First-principles data

| compound | symmetry | measured | theory | remark | result |
|---|---|---|---|---|---|
| Na2BeGeO4 | P21/c, No. 14 | - | r2SCAN | - | highest phonon frequency 987 cm-1; highest longitudinal phonon frequency at gamma 987 cm-1; mean phonon frequency 406 cm-1; Debye temperature of the mean phonon frequency 779 K; widest phonon gap 90 cm-1; zero point energy 75.5 meV/atom |
| SrInAlTe4 | P4/nbm, No. 125 | - | r2SCAN+rVV10 | - | highest phonon frequency 334 cm-1; highest longitudinal phonon frequency at gamma 334 cm-1; mean phonon frequency 124 cm-1; Debye temperature of the mean phonon frequency 239 K; widest phonon gap 91 cm-1; zero point energy 23.1 meV/atom |
| Mg2Al3CrS8 | R-3m, No. 166 | - | r2SCAN | - | highest phonon frequency 464 cm-1; highest longitudinal phonon frequency at gamma 460 cm-1; mean phonon frequency 267 cm-1; Debye temperature of the mean phonon frequency 512 K; widest phonon gap 0 cm-1; zero point energy 49.6 meV/atom |
| RhHg2 | P4/mmm, No. 123 | - | r2SCAN | - | highest phonon frequency 201 cm-1; mean phonon frequency 106 cm-1; Debye temperature of the mean phonon frequency 204 K; widest phonon gap 0 cm-1; zero point energy 19.8 meV/atom; isochoric specific heat at 298 K 0.144 J/(g K) |
| B20 iron monogermanide | P213, No. 198 | Debye temperature 390 K (cubic B20, single crystal, calorimetric, low-temperature specific heat) | r2SCAN | - | highest phonon frequency 287 cm-1; mean phonon frequency 180 cm-1; Debye temperature of the mean phonon frequency 346 K; widest phonon gap 0 cm-1; zero point energy 33.5 meV/atom; isochoric specific heat at 298 K 0.363 J/(g K) |
| SrAlIrO6 | P312, No. 149 | - | r2SCAN | has imaginary modes; may be too low, without LO-TO splitting | highest phonon frequency 754 cm-1 |
| ZnMnAl4Se8 | C2 | - | r2SCAN | - | highest phonon frequency 397 cm-1; highest longitudinal phonon frequency at gamma 393 cm-1; mean phonon frequency 195 cm-1; Debye temperature of the mean phonon frequency 375 K; widest phonon gap 83 cm-1; zero point energy 36.3 meV/atom |
| MgPt3O6 | Cmmm, No. 65 | - | r2SCAN | - | highest phonon frequency 777 cm-1; mean phonon frequency 401 cm-1; Debye temperature of the mean phonon frequency 770 K; widest phonon gap 0 cm-1; zero point energy 74.6 meV/atom; isochoric specific heat at 298 K 0.254 J/(g K) |
| GeV2O6 | P-1, No. 2 | - | r2SCAN+U | - | highest phonon frequency 846 cm-1; mean phonon frequency 419 cm-1; Debye temperature of the mean phonon frequency 805 K; widest phonon gap 0 cm-1; zero point energy 78.0 meV/atom; isochoric specific heat at 298 K 0.588 J/(g K) |
| HgIn4P4S | R3m, No. 160 | - | r2SCAN+rVV10 | - | highest phonon frequency 343 cm-1; highest longitudinal phonon frequency at gamma 342 cm-1; mean phonon frequency 195 cm-1; Debye temperature of the mean phonon frequency 374 K; widest phonon gap 44 cm-1; zero point energy 36.2 meV/atom |
| InBS2 | R-3m, No. 166 | - | r2SCAN | - | highest phonon frequency 752 cm-1; highest longitudinal phonon frequency at gamma 752 cm-1; mean phonon frequency 297 cm-1; Debye temperature of the mean phonon frequency 570 K; widest phonon gap 133 cm-1; zero point energy 55.3 meV/atom |
| Sn3Te2S | Immm, No. 71 | - | r2SCAN+rVV10 | has imaginary modes; may be too low, without LO-TO splitting | highest phonon frequency 186 cm-1 |